First-principles data

According to HSE06 hybrid DFT, K₂TlZn₂F₇ in #139 has a calculated band gap Eg of 5.52 eV.

At the r2SCAN meta-GGA level, Ti₆BeSb₂ in #189 shows an avg. Im ε_inter for λ from 800 to 2500 nm of 36.

According to HSE06 hybrid DFT, Y₆ReO₁₂ in #148 has a calculated band gap Eg of 1.66 eV.

At the r2SCAN meta-GGA level, a Gd substitutional on Cd (Gd_Cd) in chalcopyrite CdSnAs₂ (1 in every 8 substituted) (remark: doubtful) shows a total spin moment per cell of 7.15 μB and a largest local magnetic moment (spin contribution) of 7.079 μB.

At the DD-RSH-CAM level, an O vacancy (V_O) in YScO₃ in #73 (Wyckoff position 16f (0.12, 0.11, 0.16)) (remark: further charges may be stable) shows an ε(+/2+) − Ev of 4.26 eV, an Ec − ε(+/2+) of 2.68 eV, an ε(0/+) − Ev of 5.20 eV, an Ec − ε(0/+) of 1.74 eV, an ε(-/0) − Ev of 6.29 eV and an Ec − ε(-/0) of 0.65 eV.

At the r²SCAN+U level, V₃Sb(PO₄)₄ in #6 shows an a-axis hole effective mass of 4.7 m0 and a hole effective mass along [010] of 16 m0.

At the r2SCAN meta-GGA level, TmCd2 in P6/mmm shows an ε2 at 0.5 eV excluding the intraband (Drude) term of 18, an ε2 at 0.75 eV excluding the intraband (Drude) term of 13, an ε2 at 1 eV excluding the intraband (Drude) term of 17, an ε2 at 1.25 eV excluding the intraband (Drude) term of 21, an ε2 at 1.5 eV excluding the intraband (Drude) term of 20 and an ε2 at 2 eV excluding the intraband (Drude) term of 11.

According to r²SCAN+rVV10, Rb4TlO3 in Cc has a 4p orbital population per Rb atom (occupied states) of 5.9, a rubidium 4p band centre (filled states only, valence band top at zero) of -11.20 eV, a 6s orbital population per Tl atom (occupied states) of 1.2, a thallium 6s band centre (filled states only, valence band top at zero) of -5.19 eV, a 6p orbital population per Tl atom (occupied states) of 1.1 and a thallium 6p band centre (filled states only, valence band top at zero) of -1.93 eV.

According to r2SCAN meta-GGA, the (100) face of Ba₂Gd₂O₅ in #99 (terminated by Gd₂O₃ over Ba₂O₂, from the bulk band edges) has a surface ionization energy of 4.03 eV.

At the r²SCAN+rVV10 with HSE06 band edges level, a Ni substitutional on Li (Ni_Li) in Rb₅LiO₂Te in #123 (remark: further charges may be stable; Its formation energy is below zero at every Fermi level, so either the crystal takes up this defect in bulk, or a competing phase that would limit it isn't listed) shows an E_ZPL (hole capture, initial charge 0) of 1.35 eV, a dFC (hole capture, initial charge state 0) of 0.53 eV, an average phonon energy ⟨ħω⟩ for hole trapping at a defect of charge 0 of 57 meV, a lower limit of the Huang-Rhys parameter for hole capture at q = 0 of 9.3, a classical NMP hole-capture barrier (initial charge state 0) of 0.32 eV and an Eem (radiative h⁺ capture, initial charge 0) of 0.82 eV.

At the r2SCAN meta-GGA level, the (11-21) surface of PaTc3B2 in P6/mmm shows a surface formation energy of 2.16 J/m².

According to GW (G0W0 from r²SCAN), MnSiO₃ in #15 has a calculated Eg^dir of 5.05 eV, a calculated Eg (with SOC) of 4.93 eV, a Z(VBM) of 0.77 and a spectral weight of the quasiparticle peak at the CBM of 0.84.

According to r2SCAN meta-GGA, Pt2P in Cmc21 has a stiffness coefficient c44 of 28.5 GPa, a stiffness coefficient c55 of 58.3 GPa and a stiffness coefficient c66 of 70.0 GPa.

At the r²SCAN+rVV10 level, W₃Se₄Te₂ in #164 (lattice parameters set to Zr₃Se₄Te₂ values) shows a lowest optical phonon frequency at Γ (imaginary shown as negative) of 10.89 cm⁻¹.

At the r²SCAN+rVV10 level, P-3m1 Ag2F(01-11) on Fm-3m HfO2(111) (remark: this method failed a lab check: work of separation) shows an ideal work of separation (W_sep) of 1.17 J/m².

According to r²SCAN+U+rVV10, RbCuCo₂Br₈ in #147 has a Co–Br nearest-neighbor distance of 2.36 Å, a Cu–Br nearest-neighbor distance of 2.52 Å and a Rb–Br nearest-neighbor distance of 3.67 Å.

According to r2SCAN meta-GGA, Ba₂NbO₄ in #139 has a near-Fermi-level density of states (DOS, window half-width ≈ 0.2 eV) of 0.414 states/eV per atom.

According to r2SCAN meta-GGA, MgZnCd₂Te₄ in #8 ((010)-plane biaxial strain: +3%, cell clamped out of plane) has a lowest optical phonon frequency at Γ (imaginary shown as negative) of 35.28 cm⁻¹.

According to r2SCAN meta-GGA, VMoPd₁₀ in #12 has an enthalpy of formation of -0.15 eV/atom.

At the r2SCAN meta-GGA level, Ba₃YbRu₂O₉ in #194 shows a volume per atom of 14.4 A^3/atom. When Ba3YbRu2O9 (P63/mmc) is measured, the volume is 14.31 Å³/atom (diffraction).

According to r²SCAN+rVV10, CuInGe2P4 in Pc has an enthalpy of formation of -0.18 eV/atom.

According to r2SCAN meta-GGA, ErVO₄ in #141 has an Er-projected mean phonon frequency of 133 cm⁻¹, a V-projected mean phonon frequency of 436 cm⁻¹ and an O-projected mean phonon frequency of 439 cm⁻¹.

According to r2SCAN meta-GGA, the (101) face of SmAg₂Si₂ in #139 (terminated by a half-occupied layer of Sm over Ag) has a surface formation energy of 1.37 J/m².

At the r2SCAN meta-GGA level, Ba₅Zn₄Ga in #123 shows a stiffness coefficient c11 of 41.9 GPa, a stiffness coefficient c12 of 14.7 GPa, a stiffness coefficient c13 of 15.3 GPa, a stiffness coefficient c33 of 41.2 GPa, a stiffness coefficient c44 of 19.2 GPa and a stiffness coefficient c66 of 19.4 GPa.